Simulation summary

* monoclinic V2O3 (No. 15): r2SCAN+U (remark: without LO-TO splitting) highest Γ-point phonon frequency 651 cm-1
* monoclinic Al2S2IBr (No. 8), +2.4% shear strain between [010] and [100]: HSE06+D3 (remark: without LO-TO splitting) highest Γ-point phonon frequency 500 cm-1
* tetragonal Al3As2Sb (No. 119): PET-OMAD-S (machine-learned potential) (remark: without LO-TO splitting) highest Γ-point phonon frequency 359 cm-1
* cubic Cr3Ge (No. 223): SevenNet-l3i5 (machine-learned potential) (remark: without LO-TO splitting) highest Γ-point phonon frequency 320 cm-1
* NdGa3(BO3)4 (R32): r2SCAN (remark: without LO-TO splitting) highest Γ-point phonon frequency 1341 cm-1; vs expt.: highest zone-centre phonon 1333 cm⁻¹ (powder, IR absorption in KBr)
* hexagonal Al2InP3 (No. 182), -2.4% biaxial strain in the (10-10) plane: PBEsol (remark: without LO-TO splitting) highest Γ-point phonon frequency 369 cm-1
* rhombohedral TiTa3Nb2N6 (No. 155): PBEsol (remark: without LO-TO splitting) highest Γ-point phonon frequency 678 cm-1
* orthorhombic Sr2OIBr (No. 46), +1.5% biaxial strain in the (100) plane: r2SCAN (remark: without LO-TO splitting) highest Γ-point phonon frequency 474 cm-1
* Ni3Ga7 (Im-3m): r2SCAN (remark: without LO-TO splitting) highest Γ-point phonon frequency 289 cm-1
* rhombohedral GaN (No. 160), +1.6% biaxial strain in the (0001) plane, other dimensions held: r2SCAN (remark: without LO-TO splitting) highest Γ-point phonon frequency 704 cm-1; vs expt.: unstrained GaN (F-43m): highest zone-centre phonon 552 cm⁻¹
* cubic CoPdNi4 (No. 216): MACE-MPA-0 (machine-learned potential) (remark: without LO-TO splitting) highest Γ-point phonon frequency 389 cm-1
* trigonal Se (No. 152), +4.5% uniaxial strain along [11-20]: rev-vdW-DF2 (remark: without LO-TO splitting) highest Γ-point phonon frequency 201 cm-1; vs expt.: unstrained Se (trigonal, P3121): highest zone-centre phonon 29.5 meV (A1 mode, Raman)